At the PBEsol+DMFT level, ordered MnAl0.5In0.5 in P4/mmm, tetragonal shows a calculated E_g of 0.00 eV.
Experimentally, Ag2CdGeS4 (Pna21) has a band gap of 2.32 eV (UV/vis/NIR diffuse reflectance). According to r²SCAN, Ag2CdGeS4 in I-42m, tetragonal has a calculated E_g of 0.96 eV.
According to HSEsol, double perovskite Cs2AgScBr6 has a calculated E_g of 4.10 eV.
At the r²SCAN level, Ca4H6O in P42/nmc, tetragonal shows a calculated E_g of 3.56 eV.
According to r2SCAN+SOC, CuSbTe in Pmn21 (on the lattice of NiSbTe) has a calculated E_g of 0.00 eV.
At the HSE level, Bi6Zn2Ru8O27 in C2, monoclinic shows a calculated E_g of 1.01 eV.
At the HSE level, RuCoNiAl3 in P3m1 shows a calculated E_g of 0.00 eV.
According to HSE, an Y2ZrN3(10-10) slab in P-3m1, trigonal (11.6 Å thick) has a calculated E_g of 0.00 eV.
According to mBEEF, Li2MgTiS4 in I-4, tetragonal has a calculated E_g of 2.77 eV.
At the MS-B86bl level, FeTaTe3 in P21/m shows a calculated E_g of 0.00 eV.
At the HSE level, V3S4 in C2/m, monoclinic shows a calculated E_g of 0.34 eV.
When Sn (Fd-3m) is measured, the band gap is 0.0 eV (α (gray tin), zero-gap). According to GLLB-SC, gray tin (Sn) (with r2SCAN cell and atomic positions) has a calculated E_g of 0.00 eV.
At the HSE level, SrP3 in C2/m, monoclinic shows a calculated E_g of 0.96 eV.
At the evGW0@r2SCAN level, AlO in I4/mmm, tetragonal shows a calculated E_g of 4.54 eV.
At the HSE level, Sr3Y3ScS8 in R-3m, rhombohedral shows a calculated E_g of 0.00 eV.
According to HSE, Y2SiCl2 in R-3m, rhombohedral has a calculated E_g of 0.33 eV.
At the HSE level, Ca3Bi2 in R-3c, rhombohedral shows a calculated E_g of 1.24 eV.
At the r²SCAN level, Fe2CoAl2B2 in Cmmm, orthorhombic shows a calculated E_g of 0.00 eV.
According to vdW-DF-cx, HfTi2S6 in P-31m (-1.5% biaxial strain in the (0001) plane) has a calculated E_g of 0.00 eV.
According to HSE, AlTaO4 in P21/c, monoclinic has a calculated E_g of 4.01 eV.
At the r2SCAN+U level, MgMoF6 in P-31c, trigonal shows a calculated E_g of 2.03 eV.
According to HSE, MgBeSiO4 in R3, rhombohedral has a calculated E_g of 6.86 eV.
At the HSE level, Cu2HgGeSe2S2 in C2, monoclinic shows a calculated E_g of 0.76 eV.
At the HSE level, ordered Hf0.5Zr0.5CrMo in Imm2, orthorhombic shows a calculated E_g of 0.00 eV.